Simulation summary

LDA predicts that Y2Mn3CoSi4 (P-4m2) has a calculated band gap of 0.00 eV. rMGGAC predicts that rhombohedral ordered K0.5Na0.5BaBr3 (No. 146) has a calculated band gap of 6.01 eV. r²SCAN predicts that orthorhombic KBeP3O9 (No. 19) has a calculated band gap of 6.43 eV. PBEsol gives the (110) surface of Mg5Ni (P4/mmm) (4.4 Å film) a calculated band gap of 0.00 eV. r²SCAN gives monoclinic Ca3La2Rh2 (No. 12) a calculated band gap of 0.00 eV. HSE06 predicts that trigonal KFeMo2O8 (No. 164) has a calculated band gap of 3.88 eV. HSE06+D3(BJ) predicts that trigonal ordered MoS0.5Se0.5Te (No. 156) has a calculated band gap of 0.46 eV. HSEsol predicts that the (100) surface of Ag2CuInS4 (I-4) (8.4 Å film) has a calculated band gap of 0.00 eV. HSE06 predicts that tetragonal CsMgSb (No. 129) has a calculated band gap of 1.33 eV. r²SCAN gives orthorhombic ZnIn6Ga (No. 38) a calculated band gap of 0.00 eV. r²SCAN predicts that tetragonal SrNiAuP (No. 129) has a calculated band gap of 0.00 eV. PBEsol+SOC predicts that cubic MgMo2O4 (No. 227) has a calculated band gap of 0.00 eV. r²SCAN gives monoclinic Y4Ni2InSn4 (No. 12) a calculated band gap of 0.00 eV. HSE06 gives cubic Ca2FeNiH6 (No. 225) a calculated band gap of 0.92 eV. HSE06+D3(BJ) predicts that rhombohedral ordered AsSbS1.5Te1.5 (No. 166) has a calculated band gap of 0.00 eV. r²SCAN gives trigonal B3PAsSb (No. 156) (uniaxial strain ∥ [0001]: +0.8%) a calculated band gap of 0.62 eV. GW (G0W0@r2SCAN) gives LaAuO3 (Pbcm) a calculated band gap of 3.69 eV. HSE06 predicts that TeO3 (R-3c) (-2% biaxial strain in the (0001) plane) has a calculated band gap of 3.10 eV. Measurements on unstrained TeO3 (VF3-type rhombohedral (phase I, beta-TeO3), R-3c) find a band gap of 3.25 eV (powder). HSE06 gives rhombohedral Fe5Co2Pt (No. 160) ((0001) plane strained biaxially by +4.5%, remaining dimensions unchanged) a calculated band gap of 0.00 eV. r²SCAN gives cubic Cs10CaSn12 (No. 217) a calculated band gap of 1.24 eV. BEEF-vdW gives monoclinic ordered HfSSe0.5Te0.5 (No. 6) (Pm ordering, 40% unlike pairs) (remark: doubtful: a label or description may not fit the structure that was computed) a calculated band gap of 0.16 eV. HSE06 predicts that trigonal Ba3GaPu2O9 (No. 164) has a calculated band gap of 1.39 eV. LDA predicts that monoclinic PdSiS3 (No. 12) (uniaxial strain ∥ [010]: -1.5%) has a calculated band gap of 1.03 eV. HSE06 gives ReO2Br2 (I4/mmm) a calculated band gap of 0.00 eV.